First-principles data

Crystal; Symmetry; Case; lab value; Functional; Remark; Result
orthorhombic IrAl₂; Pmmm, #47; -; -; LDA; -; density of states within about 0.2 eV of the Fermi energy 0.319 states/eV per atom
monoclinic V₄Mn₅O₁₂; C2/c, #15; -; -; r2SCAN+U; -; "theoretical density 4.76 g cm⁻³; energy relative to competing phases 10 meV/atom"
tetragonal Sr₄SbAs; P4/mmm, #123; -; -; HSE06; -; lowest zone-center optical phonon frequency (negative if imaginary) 56.66 cm-1
trigonal TlAs₂O₆; P3̄1m, #162; -; -; HSE06; -; "theoretical direct band gap 2.58 eV; theoretical electronic band gap E_g with SOC included 2.17 eV; theoretical smallest direct gap including spin–orbit coupling (SOC) 2.58 eV"
cubic CuPt₇; Fm3̄m, #225; substitutional zinc on the copper site, 1 in 4; -; HSE06; -; density of states within about 0.4 eV of the Fermi energy 0.840 states/eV per atom
1T-palladium ditelluride; -; -; volume = 23.90 Å³/atom (113 K, diffraction); LDA; -; average volume per atom 23.5 Å³/atom
orthorhombic RhLi₃H₄; Cmcm, #63; hole carriers; -; r2SCAN+SOC; The undoped crystal's own electrons and holes change the coefficient by 10 μV/K or more up to 10¹⁹ per cm³ at 600 K and up to 10²⁰ at 900 K, and the second set's often at heavier doping and lower temperature too. Those values, of which some even have their sign reversed, hang on the gap, and on giving electrons and holes the same relaxation time. r2SCAN usually makes a gap too narrow. HSE06 gives these bands a gap of 1.00 eV; "Seebeck coefficient at 600 K and a carrier concentration of 1e+18 cm⁻³ 146 μV/K; Seebeck coefficient at 600 K and a carrier concentration of 1e+19 cm⁻³ 501 μV/K; Seebeck coefficient at 600 K and a carrier concentration of 1e+20 cm⁻³ 331 μV/K; Seebeck coefficient at 600 K and a carrier concentration of 1e+21 cm⁻³ 127 μV/K"
PtO2; P63mc; S on O's site, site 2b at 1/3 2/3 0.39, in equilibrium with the phases into which the crystal would decompose; -; r2SCAN+rVV10 with HSE06 band edges; -; formation energy (charge 0, Fermi level at VBM) 3.42 eV